{"formula": "Ni7Pt5", "sg": "Cm", "xc": "DFT (r2SCAN)", "remark": "doubtful: it includes the strain energy of another functional's geometry", "formation energy [eV per atom]": -0.1}
{"formula": "Na2HfSeS2", "sg": "C2/m", "xc": "r2SCAN with spin–orbit coupling", "valence split off energy [eV]": 0.30, "valence spin splitting [meV]": 0.00, "valence spin splitting coefficient α [eV Å]": 0.00, "conduction spin splitting [meV]": 0.00, "conduction spin splitting coefficient α [eV Å]": 0.00}
{"formula": "MnNaSi2O6", "sg": "C2/c", "case": "at a temperature of 300 K", "xc": "r2SCAN+U", "lattice thermal conductivity within one 100 nm grain (a) [W/(m K)]": 4.8, "lattice thermal conductivity within one 100 nm grain (b) [W/(m K)]": 4.8, "lattice thermal conductivity within one 100 nm grain (c) [W/(m K)]": 7.5}
{"formula": "PdCdF6", "sg": "R-3", "xc": "DFT (r2SCAN)", "mean on site force constant (Cd) [N/m]": 153, "mean on site force constant (Pd) [N/m]": 779, "mean on site force constant (F) [N/m]": 148}
{"formula": "ZrGeTe4", "sg": "Cmc21", "case": "at a temperature of 300 K", "xc": "r2SCAN+rVV10", "lattice thermal conductivity (a) [W/(m K)]": 7.4, "lattice thermal conductivity (b) [W/(m K)]": 1.0, "lattice thermal conductivity (c) [W/(m K)]": 2.7}
{"formula": "LaAuZn3", "sg": "Cmcm", "xc": "DFT (r2SCAN)", "unscreened plasma energy of free electrons [eV]": 4.00, "least unscreened plasma energy over polarisations [eV]": 3.53, "lowest plasmon [eV]": 11.98, "plasmonic quality −ε1/ε2 at 633 nm": 0.50, "sunlight absorbed by an opaque piece [%]": 34, "daylight through a 10 nm film [%]": 27}
{"formula": "Ca6Sn2NCl", "sg": "Fm-3m", "xc": "DFT (r2SCAN)", "bulk modulus [GPa]": 46}
{"formula": "ZrMg4Sc", "sg": "Pmmm", "xc": "DFT (r2SCAN)", "site moments (Sc) [μB]": 0.24, "site moments (Zr) [μB]": 0.26}
{"formula": "ordered AcMg0.75Cd1.25Al2", "sg": "P-4m2", "case": "spin-orbit: if heavy", "xc": "the Boltzmann equation for a metal (on r2SCAN's electron-phonon coupling, with PBEsol's spin-orbit correction)", "phonon-limited resistivity at 300 K in r2SCAN, with any correction for spin-orbit coupling [μΩ cm]": 17.36, "phonon-limited resistivity at 300 K along the best direction in r2SCAN, with any correction for spin-orbit coupling [μΩ cm]": 14.47, "ratio of the highest to the lowest resistivity by direction in r2SCAN, with any correction for spin-orbit coupling": 2.00, "mean free path of electrons at 300 K in r2SCAN, with any correction for spin-orbit coupling [nm]": 15.1, "Drude lifetime of the electrons at 300 K [fs]": 18.3, "resistivity at 300 K of a square wire 8 nm wide in r2SCAN, with any correction for spin-orbit coupling [μΩ cm]": 41.2}
{"formula": "GaIrVLi", "sg": "F-43m", "xc": "DFT (r2SCAN)", "electrons per atom (filled shells, V 3d)": 3.9, "band centre from the valence band top (filled shells, V 3d) [eV]": -1.86, "electrons per atom (filled shells, Ir 5d)": 8.0, "band centre from the valence band top (filled shells, Ir 5d) [eV]": -3.39, "electrons per atom (filled shells, Ga 4s)": 1.2, "band centre from the valence band top (filled shells, Ga 4s) [eV]": -7.36}
{"formula": "monoclinic CoSb2", "sg": "P21/c", "xc": "DFT (r2SCAN)", "formation energy [eV per atom]": -0.1, "observed": "formation enthalpy -13 kcal/mol (single crystal, 298 K)"}
{"formula": "Sc2MoAl3", "sg": "R-3m", "xc": "DFT (r2SCAN)", "bulk modulus [GPa]": 113}
{"formula": "ThHf2N2", "sg": "R-3m", "case": "(01-15) surface", "xc": "DFT (r2SCAN)", "surface energy [J/m²]": 1.5}
{"formula": "CoPuC2", "sg": "Amm2", "xc": "DFT (r2SCAN)", "states at Fermi level with spin-orbit coupling [per eV per atom]": 0.70}
{"formula": "GaCd2AgTe4", "sg": "I-42m", "case": "temperature: 300, bands: hse06, carriers: electrons, doping: 19", "xc": "AMSET without the carriers' screening of phonons (r2SCAN's bands fitted to HSE06's, with spin-orbit coupling)", "Seebeck coefficient with 10¹⁹ electrons per cm³ at 300 K by AMSET [μV/K]": -75, "peak power factor with electrons at 300 K by AMSET [μW/(cm K²)]": 4.0, "peak power factor with electrons at 300 K by AMSET along the best axis [μW/(cm K²)]": 4.0, "ratio of the best axis's peak power factor with electrons at 300 K by AMSET to the worst axis's at that doping": 1.0, "peak figure of merit with electrons at 300 K for an assumed lattice": 0.11}
{"formula": "SrGeN2O8", "sg": "C2/m", "xc": "MACE-MPA-0 (machine-learned potential)", "lowest optical phonon at the zone centre (negative if imaginary) [cm⁻¹]": -313.2}
{"formula": "Sn2InMnS5", "sg": "P21", "xc": "r2SCAN+rVV10", "electrons per atom (filled shells, Mn 3d)": 5.3, "band centre from the valence band top (filled shells, Mn 3d) [eV]": -3.25, "electrons per atom (filled shells, In 5s)": 0.9, "band centre from the valence band top (filled shells, In 5s) [eV]": -6.85, "electrons per atom (filled shells, In 5p)": 1.6, "electrons per atom (filled shells, Sn 5s)": 1.7}
{"formula": "1T′-MoTe2 (bilayer)", "xc": "r2SCAN+rVV10", "remark": "this method failed a lab check: work of separation", "work of separation [J/m²]": 0.330}
{"formula": "Ir2ZrSc2", "sg": "P-3m1", "xc": "DFT (r2SCAN)", "quadrupole coupling size (Zr) [MHz]": 40.3, "highest NQR line (Zr) [MHz]": 12.1}
{"formula": "PdPtHf2", "sg": "Amm2", "xc": "vdW-DF2", "volume [Å³ per atom]": 20}
{"formula": "Ni2ZrSi2", "sg": "I4/mmm", "case": "+2% isotropic strain within the (100) plane", "xc": "MACE-MPA-0 (machine-learned potential)", "energy relative to the unstrained cell [meV/atom]": 8.888, "mean in-plane stress, positive in tension [GPa]": 4.946}
{"formula": "NiCoP", "sg": "F-43m", "xc": "DFT (r2SCAN)", "permittivity at 633 nm (ε1)": -4.5, "permittivity at 633 nm (ε2)": 17}
{"formula": "A-type lanthanum oxide", "case": "strontium–nitrogen complex (SrLa–NO)", "xc": "hybrid DFT (HSE06)", "remark": "the host may rearrange around N_O–Sr_La(0)", "metastable transition level above valence band (0/-1) [eV]": 1.96, "metastable transition level below conduction band (0/-1) [eV]": 3.34}
{"formula": "In3YTe4", "sg": "R-3m", "xc": "r2SCAN+rVV10", "interband ε2 (0.5 eV)": 6.5, "interband ε2 (0.75 eV)": 16, "interband ε2 (1 eV)": 17, "interband ε2 (1.25 eV)": 11, "interband ε2 (1.5 eV)": 10, "interband ε2 (2 eV)": 7.9}
{"formula": "Pt2Ti2Ca", "sg": "I4/mmm", "xc": "DFT (r2SCAN)", "states at the Fermi level [per eV per atom]": 0.53}
{"formula": "ordered Ge0.5Si0.5O2", "sg": "I-4", "xc": "DFT (r2SCAN)", "calculated band gap [eV]": 5.6}
{"formula": "η-Hf3N2", "xc": "Eliashberg theory (on r2SCAN's linear response, with PBEsol's spin-orbit correction)", "Sommerfeld coefficient γ in r2SCAN, with any correction for spin-orbit coupling [mJ/(mol K²)]": 3.75, "superconducting temperature by anisotropic Eliashberg theory in r2SCAN, with any correction for spin-orbit coupling [K]": 0.0, "electron-phonon coupling λ": 0.31, "superconducting temperature by isotropic Eliashberg theory in r2SCAN, with any correction for spin-orbit coupling [K]": 0.0, "product of λ and the phonons' mean square energy in r2SCAN, with any correction for spin-orbit coupling [meV²]": 423, "logarithmic mean energy of the phonons that couple [meV]": 24.7}
{"formula": "niobium nitride", "sg": "P-62m", "xc": "DFT (r2SCAN)", "shear modulus [GPa]": 177, "Young's modulus [GPa]": 444, "observed": "NbN (hexagonal epsilon-NbN, P63/mmc): shear modulus 200.5 GPa (ceramic, 300 K, ultrasonic interferometry); NbN (hexagonal): Young's modulus 480 GPa"}
{"formula": "BaMgAu2Zn2", "sg": "P-3m1", "xc": "DFT (r2SCAN)", "bulk modulus [GPa]": 62}
{"formula": "TaCrBa2O6", "sg": "Fm-3m", "xc": "r2SCAN+U", "mean Bader basin volume (Ba) [Å³]": 20.5, "mean Bader basin volume (Cr) [Å³]": 7.8, "mean Bader basin volume (Ta) [Å³]": 8.9, "mean Bader basin volume (O) [Å³]": 12.2}
{"formula": "potassium tetrafluorocuprate(II)", "sg": "Cmce", "case": "(001) surface plane, outermost layer F, subsurface K2CuF2, from the bulk band edges", "xc": "hybrid DFT (HSE06)", "surface electron affinity [eV]": 2.8}
{"formula": "CeO", "sg": "Fm-3m", "case": "(001) surface, 14.8 Å film", "xc": "r2SCAN+D3(BJ)", "density of states within about 0.2 eV of the Fermi level [states/eV per atom]": 1.417}